Computed values

SnMo₃SiN₅ (space group P2/m) / r²SCAN+rVV10 / largest atomic moment 0.86 μB / magnetisation 0.00 T / size of the spin polarisation at Fermi level 0.00 % / lead of parallel spins over the best other order -70 meV per magnetic atom
magnesium metagermanate ilmenite, interstitial O / r²SCAN with HSE06 band edges (remark: further charges may be stable) / unpaired electrons (charge +2) 0.00 / unpaired electrons (charge +1) 1 / unpaired electrons (charge 0) 0.00 / unpaired electrons (charge -2) 0.00
Ag₃PtCl₆F₂ (space group C2/m) / r2SCAN / net spin moment (with spin-orbit coupling) 0.94 μB per formula unit
Y₂CoAl₃ (space group P6₃/mmc) / r2SCAN / field gradient Vzz (Y) 3.76 ×10²¹ V/m² / field gradient's asymmetry (Y) 0.18 / field gradient Vzz (Co) 2.71 ×10²¹ V/m² / field gradient's asymmetry (Co) 0.93 / quadrupole coupling size (Co) 27.6 MHz / highest NQR line (Co) 5.36 MHz
Ta₃VN₅ (space group Cm) / LDA / density of states within about 0.2 eV of the Fermi level 0.291 states/eV per atom
AuSc₄Se₂S (space group P2/m) / r2SCAN / width of hyperbolic range 0.00 eV / mean interband ε2 from 800 to 2500 nm 24
V2Mo3 (space group R-3m) / HSE06 / lowest optical phonon at the zone centre (negative if imaginary) 215.1 cm⁻¹
CsK₂TiBr₆ (space group P1) / r²SCAN+U+rVV10 / energy above hull 77 meV/atom / density 3.25 g/cm³
CuZr₂MoN₄ (space group P1) / r2SCAN / density 6.69 g/cm³ / energy above competing phases 87 meV/atom / cohesive energy 6.14 eV/atom / states at Fermi level 0.11 per eV per atom
scandium disilicide (space group P6/mmm) / LDA / volume 16.1 Å³/atom; vs experiment: volume 15.02 Å³/atom (diffraction)
P4/mmm PdHg(101) on Pa-3 PtP2(100) / r²SCAN+rVV10 (remark: this method failed a lab check: work of separation) / work of separation 2.02 J/m²
dysprosium niobate (space group I4₁/a) / r2SCAN (remark: elastically unstable) / elastic constant (C16) 53.3 GPa